With PBEsol, we obtain for tetragonal Li2TlGaSe4 (lithium thallium gallium selenide) (I-42m) (shear strain of +1.5% between the [001] and [110] directions) a calculated minimum vertical band gap of 0.699 eV.
With r2SCAN + spin-orbit coupling, we obtain for C19H31ClN2O (P1) a hole-band spin splitting of 7 meV and a conduction-band spin splitting of 0.00 meV.
With r2SCAN+rVV10 shifted to the HSE06 gap, we obtain for orthorhombic CsK2BS3 (Pmmn) a static refractive index n(0) of 1.83, an optical dielectric constant of 3.34, a n(589 nm) of 1.88, a long-wavelength refractive-index anisotropy of 0.180, a birefringence at a wavelength of 589 nm of 0.215 and an Abbe number Vd of 20.
Calculations on tetragonal HoCo2Si2 (holmium cobalt silicide) (I4/mmm) with r2SCAN yield a formation energy per atom of -0.78 eV per atom.
With r2SCAN shifted to the HSE06 gap, we obtain for monoclinic FrLi3S2 (francium lithium sulfide) (C2/m) a direct absorption edge (α = 1 μm⁻¹) of 3.84 eV, a calculated E_onset − Eg of 0.08 eV, a direct absorption edge (α = 10 μm⁻¹) of 4.55 eV, a linear absorption coefficient (direct transitions, 589 nm) of 0.00 per μm and an ideal solar conversion efficiency of a 0.5 micron thick PV cell without phonon-assisted absorption of 0.2 %.
Calculations on the (112) surface of orthorhombic InCrO4 (indium chromium oxide) (Cmcm) (O termination above O, O, O and Cr, from the bulk band edges) with HSE06 yield a surface ionization potential (IP) of 7.46 eV.
With r2SCAN+U, we obtain for tetragonal NiFePa2O8 (nickel iron protactinium oxide) (I-4) a convex hull distance ΔE_hull of 92 meV atom⁻¹, a mass per unit volume of 8.15 g/cm3 and a ΔHf (incl. SOC) of -2.802 eV per atom.
With PET-MAD-S 1.6 (machine-learned potential), we obtain for cubic ordered Mg0.875Zn0.125 (Fm-3m) a lowest optical phonon frequency at Γ (imaginary shown as negative) of 86.46 cm-1.
With r2SCAN, we obtain for monoclinic Hf3NiPd3As4 (hafnium nickel palladium arsenide) (Pm) an elastic constant C44 of 57.6 GPa, an elastic constant C55 of 53.2 GPa, an elastic constant C66 of 76.2 GPa, an elastic constant C15 of 1.3 GPa, an elastic constant C25 of 1.1 GPa and an elastic constant C35 of 7.5 GPa.
With r2SCAN, we obtain for Mo3Cu2 (I4/mmm) a mass per unit volume of 9.746 g/cm3, a ⟨dNN⟩ of 2.620 Å, a lattice constant a of 3.152 Å, a cell parameter along the c axis of 14.24 Å and a mean bond length between the Mo site and its 14 nearest neighbours of 2.836 Å.
Calculations on monoclinic HfSnS3 (hafnium tin sulfide) (P2_1/c) with r2SCAN+rVV10 yield a volume per atom of 22.8 Å3/atom. Experimentally, HfSnS3 (Pnma) has a volume of 23.42 Å³/atom (diffraction).
With r2SCAN + spin-orbit coupling, we obtain for Fr2RbVF6 (R-3m) a local orbital moment on V for spin quantisation along the c axis of -0.025 μ_B.
With DD-RSH-CAM, we obtain for the F vacancy (V_F) in cubic CaSnF6 (calcium tin fluoride) (Fm-3m) a (+/0) defect level above the top of the valence band of 9.13 eV, a (+/0) defect level below the bottom of the conduction band of 4.36 eV, a (0/-) defect level above the top of the valence band of 10.37 eV and a (0/-) defect level below the bottom of the conduction band of 3.12 eV.
Calculations on monoclinic Ag3Cl2F3 (Cm) with r2SCAN yield a saturation magnetisation μ_0M_s of 0.027 T and a spin polarisation at the Fermi level of -55 %.
Calculations on orthorhombic Mg5Rh6Ge (magnesium rhodium germanide) (Immm) with r2SCAN yield a dNN(Rh–Ge) of 2.56 Å and a dNN(Mg–Rh) of 2.63 Å.
With HSE06, we obtain for orthorhombic AgBiSeF2 (Cmcm) a volume per atom of 22.2 Å3/atom.
Calculations on TaCo2Rh (P4/mmm) with r2SCAN yield an average interband ε₂ between 800 and 2500 nm of 20.
Calculations on Y2Cu3ZnGa4 (P-4m2) with r2SCAN yield a wavelength of the dip in reflectivity of 590 nm and a reflectivity at the dip wavelength of 44 %.
With r2SCAN+U+rVV10, we obtain for trigonal Cs3Ag2VCl9 (cesium silver vanadium chloride) (P-3m1) a volume per atom of 26.8 Å3/atom.
Calculations on tetragonal CeScO2Se (P4mm) with r2SCAN shifted to the HSE06 gap yield a static refractive index n(0) of 2.06, an optical dielectric constant of 4.24, a n(589 nm) of 2.11, a long-wavelength refractive-index anisotropy of 0.014, a birefringence at a wavelength of 589 nm of 0.016 and an Abbe number Vd of 31.
With r2SCAN, we obtain for Ba2Zr6BBr17 (I4/m) a bandgap (r2SCAN, SOC not included) of 1.13 eV.
With r2SCAN, we obtain for cubic Ba2ZnTeO6 (Fm-3m) a phonon frequency ω of the mode with the highest Raman intensity of 697 cm-1, a % of total integrated Raman intensity in the dominant peak of 88, an absolute Raman efficiency of the dominant peak of 1200 ×10⁻⁹ per cm per sr, a Raman scattering efficiency integrated over the whole spectrum of 1400 ×10⁻⁹ per cm per sr and a mean ε∞ of 4.28.
With optB88-vdW, we obtain for monoclinic Sr2GeS3 (C2/c) (lattice parameters set to Sr2SnS3 values) (remark: doubtful) a direction-averaged hole mass mh (harmonic mean) of 1.789 m0.
With r2SCAN, we obtain for monoclinic Li2SeO4·H2O (P2_1) an optical dielectric constant of 2.35, an ionic permittivity of 2.73, a RI of 1.53, an optical birefringence of 0.038, a normal-incidence reflectivity from ε∞ of 0.044 and an electronic polarizability volume of 8.26 Å³ per formula unit.
With r2SCAN+rVV10, we obtain for Au4Sn2Bi3 (C2/m) a Vzz(Sn) of -6.98 ×10²¹ V/m² and an electric field gradient asymmetry η at the tin nucleus of 0.69.
With r2SCAN with HSE06 band edges, we obtain for substitutional P on the C site (P_C) in tetragonal LiCa2C3H (P4/mbm) (Wyckoff site 4g, x = 0.36, y = 0.86, z = 0) a (+/-) defect level above the top of the valence band of 0.79 eV and a (+/-) defect level below the bottom of the conduction band of 1.21 eV.
With r2SCAN, we obtain for tetragonal SrTe3O8 (P4_2/m) a magnetization M of 0.00 Bohr magnetons per atom.
With r2SCAN+rVV10, we obtain for hexagonal Hf5CuSb3 (hafnium copper antimonide) (P6_3/mcm) a K0 of 137 GPa.
With r2SCAN, we obtain for CaLa2Cu4Si4 (Immm) an occupation n_5d per La atom of 2.4, a La 5d-band center vs. EF (occupied states) of -2.46 eV, an occupation n_4f per La atom of 0.2, a La 4f-band center vs. EF (occupied states) of -1.88 eV, an occupation n_3d per Cu atom of 9.7 and a Cu 3d-band center vs. EF (occupied states) of -3.38 eV.
With r2SCAN, we obtain for tetragonal Ta2NbB2 (tantalum niobium boride) (P4/mbm) an occupation n_5d per Ta atom of 3.9, a Ta 5d-band center vs. EF (occupied states) of -2.74 eV, an occupation n_4d per Nb atom of 4.2, a Nb 4d-band center vs. EF (occupied states) of -2.34 eV, an occupation n_2p per B atom of 2.6 and a B 2p-band center vs. EF (occupied states) of -3.61 eV.
With r2SCAN+U, we obtain for monoclinic Co2As2O7 (cobalt pyroarsenate) (Cm) a shear modulus μ of 38.2 GPa, an elastic modulus of 102 GPa, a Poisson's ratio of 0.34, a mass per unit volume of 4.82 g/cm3, a bulk modulus (K) of 98.4 GPa and a universal anisotropy index A^U of 1.3.
Calculations on YbAl2S4 (Cccm) (at 600 K) with r2SCAN yield a median group speed of heat-carrying modes in the direction of best heat conduction of 2.6 km s⁻¹ and a median lifetime of phonons carrying heat along the best-conducting direction of 1.2 ps.